DFT results

compound  space group  system  method  remark  result  experimental value
copper sulfide (CuS)  P6$_{3}$mc  -1.2% isotropic strain within the (0001) plane  PBEsol  without LO-TO splitting  highest-frequency Γ mode without LO–TO splitting 336 cm-1  CuS (P63/mmc): highest zone-centre phonon 475 cm⁻¹ (film, Raman spectroscopy)
HP3-SiS$_{2}$  -  -  HSE06  -  volume per atom 23 Å^3/atom  volume 21.34 Å³/atom (diffraction)
intermetallic Ti$_{5}$CuZn$_{4}$  Pmma  -  r2SCAN  -  second-order elastic constant C$_{11}$ 228 GPa; second-order elastic constant C$_{12}$ 69.7 GPa; second-order elastic constant C$_{13}$ 60.2 GPa; second-order elastic constant C$_{22}$ 161 GPa; second-order elastic constant C$_{23}$ 107 GPa; second-order elastic constant C$_{33}$ 184 GPa  -
intermetallic MgSn$_{4}$  I4/mmm  -  r2SCAN  -  second-order elastic constant C$_{11}$ 75.0 GPa; second-order elastic constant C$_{12}$ 35.8 GPa; second-order elastic constant C$_{13}$ 18.3 GPa; second-order elastic constant C$_{33}$ 109 GPa; second-order elastic constant C$_{44}$ 17.3 GPa; second-order elastic constant C$_{66}$ 12.3 GPa  -
strontium tungsten oxide (Sr$_{3}$WO$_{6}$)  P2$_{1}$/c  lanthanum replacing strontium (La$_{Sr}$), Wyckoff position 2a at (0, 0, 0), chemical potentials most favourable to the defect  r2SCAN with HSE06 band edges  further charges may be stable  E$_{form}$ (E$_{F}$ at midgap) -1.04 eV  -
Sr$_{8}$Sb$_{5}$Br  I$\bar{4}$  -  r2SCAN+rVV10  -  DOS effective mass m$_{d}$* of the conduction band 0.44 mₑ; effective density of states at the conduction band edge at 300 K 7.3e+18 per cm³; gap to the next-higher conduction band 0.30 eV; effective hole mass 0.64 mₑ; hole DOS effective mass 1.0 mₑ; VB effective density of states at 300 K 2.5e+19 per cm³  -
intermetallic Ta$_{3}$Pt$_{5}$  P4/mmm  -  r2SCAN  -  formation enthalpy -0.7 eV/atom  -
SrHoIO6  P-31c  -  r2SCAN  -  electron band mass 0.71 mₑ  -
CaLaGa3S7  P21  -  r2SCAN  -  1D u$_{rms}$(Ca) at 0 K 0.065 angstrom; 1D u$_{rms}$(La) at 0 K 0.040 angstrom; 1D u$_{rms}$(Ga) at 0 K 0.044 angstrom; 1D u$_{rms}$(S) at 0 K 0.056 angstrom  -
bismuth copper uranium sulfide (Bi$_{2}$CuUS$_{6}$)  R3  -  r2SCAN+rVV10  -  VB effective density of states at 300 K 4.8e+20 per cm³; spacing between the uppermost valence band and the next one of like spin 0.01 eV; energy distance to the opposite-spin VBM 0.03 eV  -
CaVTeO$_{6}$  P$\bar{3}$1c  -  r2SCAN  -  shortest Te–O bond length 1.93 angstrom; shortest V–O bond length 1.94 angstrom; shortest Ca–O bond length 2.40 angstrom  -
potassium lead bismuth selenide (KPbBiSe$_{3}$)  P2$_{1}$/m  -  r2SCAN+rVV10  -  volume per atom 30 Å^3/atom  -
Sr2Cu3O5  Cmmm  at 300 K  r2SCAN  -  a-axis phonon thermal conductivity κ$_{ph}$ 10 W/mK; κ$_{ph}$ ∥ b 6.7 W/mK; lattice thermal conductivity κ$_{l}$ in the c direction 4.1 W/mK  -
intermetallic LaRh  P6$_{3}$/mmc  -  r2SCAN  -  compression modulus 85 GPa  -
RbBa$_{4}$Sb$_{3}$O(112) slab  I4/mcm  terminated by a half-occupied layer of Rb$_{2}$O$_{2}$, with Ba beneath, from the bulk band edges  r2SCAN+rVV10  -  VBM depth below vacuum 2.3 eV  -
intermetallic BaMg$_{2}$Zn$_{2}$  I4/mmm  -  r2SCAN  -  interband ε$_{2}$ at 3 eV 5.6; interband ε$_{2}$ at 5 eV 2.8  -